DFT results

- zinc-blende CuO, under uniaxial strain of -1.2% in the [110] direction: HSE06 hybrid DFT volume 11.2 Å³ per atom [measured: unstrained CuO (C2/c): volume 10.13 Å³/atom (diffraction)]
- GaAl4P3As2 (R3m): r2SCAN meta-GGA lowest optical phonon at the zone centre (negative if imaginary) 58.14 cm⁻¹
- Ba2Pt4CuAs3 (P-4m2): r2SCAN meta-GGA mean interband ε2 from 800 to 2500 nm 18
- rhombohedral TeSe$_{2}$ (R$\bar{3}$m, no. 166): r2SCAN+rVV10 calculated least direct gap with spin-orbit coupling 0.05 eV
- melt-quenched amorphous Ge$_{0.38}$Sb$_{0.24}$Se$_{0.38}$: r2SCAN with HSE06's shift (remark: a learned potential made the glass) refractive index at 1550 nm 4.308
- Ba$_{5}$NbTa$_{3}$O$_{15}$ (P$\bar{3}$m1, no. 164), random-alloy phase: r2SCAN meta-GGA mixing energy -0.3 meV/atom, interaction parameter -0.008 eV per shared site, density 7.51 g/cm³, volume above Vegard's law 0.0 %
- triclinic TlC$_{6}$OF$_{5}$ (P$\bar{1}$, no. 2), negative charge carriers (e⁻): HSE06 + spin-orbit coupling highest power factor over relaxation time (300 K) 3.5 ×10¹⁰ W/(m K² s), highest power factor over relaxation time (600 K) 9.4 ×10¹⁰ W/(m K² s), highest power factor over relaxation time (900 K) 16 ×10¹⁰ W/(m K² s)
- ScPt8 (I4/mmm): r2SCAN meta-GGA absorption of a small sphere in water (400 to 700 nm) 14 μm²/μm³, absorption of a small sphere in water (700 to 1350 nm) 3.2 μm²/μm³
- hexagonal RbIBr$_{2}$ (P6$_{3}$/mmc, no. 194): r2SCAN+rVV10 formation energy -0.98 eV per atom
- monoclinic Pt$_{7}$PdGe$_{2}$Si$_{6}$ (Pm, no. 6), neutral platinum monovacancy (site 2 of 7), 32-atom host supercell: r2SCAN meta-GGA mean outward shift of the defect site's first shell of neighbours -0.108 Å, largest shift of a host atom 0.366 Å
- AgZnPS4 (I-4): r2SCAN meta-GGA energy above hull 0.0 meV/atom, cohesive energy 3.26 eV/atom, density 3.54 g/cm³ [measured: AgZnPS4 (orthorhombic, Pna21): density 3.829 g/cm³ (calculated from X-ray cell)]
- tetragonal Cd$_{2}$OTe (I$\bar{4}$2d, no. 122), at a temperature of 300 K: r2SCAN meta-GGA lattice thermal conductivity 2.4 W/(m K), isotopically pure lattice thermal conductivity 2.4 W/(m K), lattice thermal conductivity in 100 nm grains 1.5 W/(m K), lattice thermal diffusivity 1.5 mm²/s, isochoric heat capacity 1.61 MJ/(m³ K), heat capacity weighted anharmonic linewidth percent of frequency 2.1
- Ca5Ga2Al (Fmmm): DFT-LDA density of states within about 0.4 eV of the Fermi level 0.881 states/eV per atom
- C24H24N2O8 (P-1): r2SCAN+rVV10 formation energy -0.33 eV per atom
- rhombohedral Bi$_{6}$SeO$_{12}$ (R$\bar{3}$, no. 148), bismuth interstitial, assuming phase equilibrium with the bulk decomposition products: r2SCAN with HSE06 band edges (remark: further charges may be stable) formation energy with Fermi level at valence band top (charge +5) -2.31 eV, formation energy with Fermi level at valence band top (charge +4) -1.53 eV, formation energy with Fermi level at valence band top (charge +3) -0.99 eV, formation energy with Fermi level at valence band top (charge +2) -0.13 eV, formation energy with Fermi level at valence band top (charge +1) 0.84 eV
- Hf2Ta2Pd (I4/mmm): r2SCAN meta-GGA states at the Fermi level 0.80 per eV per atom
- cubic CuMn$_{2}$Se$_{2}$S$_{2}$ (F$\bar{4}$3m, no. 216): r2SCAN meta-GGA volume 18.8 Å³ per atom
- tetragonal silver gallium tin telluride AgGaSnTe$_{4}$ (I$\bar{4}$, no. 82), negative charge carriers (e⁻): r2SCAN + spin-orbit coupling (remark: The undoped crystal's own electrons and holes change the coefficient by 10 μV/K or more up to 10¹⁹ per cm³ at 900 K, and the second set's often at heavier doping and lower temperature too. Those values hang on the gap, and on giving electrons and holes the same relaxation time. r2SCAN usually makes a gap too narrow. HSE06 gives these bands a gap of 0.96 eV) Seebeck coefficient at 600 K (doping 1e+18 per cm³) -486 μV/K, Seebeck coefficient at 600 K (doping 1e+19 per cm³) -300 μV/K, Seebeck coefficient at 600 K (doping 1e+20 per cm³) -148 μV/K, Seebeck coefficient at 600 K (doping 1e+21 per cm³) -77 μV/K
- ZrCu2Zn (Fm-3m): r2SCAN meta-GGA resistivity at 300 K of a square wire 8 nm wide in r2SCAN, with any correction for spin-orbit coupling 34.6 μΩ cm, Drude lifetime of the electrons at 300 K in r2SCAN, with any correction for spin-orbit coupling 11.9 fs, phonon-limited resistivity at 77 K by Ziman's formula 3.94 μΩ cm, plasma energy in r2SCAN, with any correction for spin-orbit coupling 4.46 eV, rise of the phonon-limited resistivity with temperature at 300 K in r2SCAN, with any correction for spin-orbit coupling 0.351 % per K, ratio of the highest to the lowest resistivity by direction in r2SCAN, with any correction for spin-orbit coupling 1.00
- orthorhombic intermetallic Ca$_{5}$Zn$_{2}$Sn$_{5}$ (Immm, no. 71): r2SCAN meta-GGA shear modulus 28.3 GPa, Young's modulus 70.4 GPa, Poisson ratio 0.24, density 4.79 g/cm³, hydrostatic bulk modulus 45.0 GPa, universal anisotropy index 0.47
- tetragonal calcium iridium gallium germanide Ca$_{2}$Ir$_{4}$GaGe$_{3}$ (P$\bar{4}$m2, no. 115): r2SCAN meta-GGA field gradient Vzz (Ca) 0.86 ×10²¹ V/m², field gradient's asymmetry (Ca) 0.14, quadrupole coupling size (Ca) 0.845 MHz, highest NQR line (Ca) 0.181 MHz, field gradient Vzz (Ga) -2.30 ×10²¹ V/m², field gradient's asymmetry (Ga) 0.00
- Ti2Ni2In (P42/mnm): r2SCAN meta-GGA states at the Fermi level 0.63 per eV per atom
- CaAg4Al (Cmmm): r2SCAN meta-GGA electrons per atom (filled shells, Ag 4d) 9.8, band centre from the Fermi level (filled shells, Ag 4d) -5.17 eV, electrons per atom (filled shells, Al 3p) 2.9, band centre from the Fermi level (filled shells, Al 3p) -2.76 eV
- TaN(11$\bar{2}$0) (P$\bar{6}$m2)/Sr$_{3}$V$_{2}$O$_{8}$(0001) interface: r2SCAN+rVV10 shortest distance across 2.11 Å, interface dipole 3.99 eV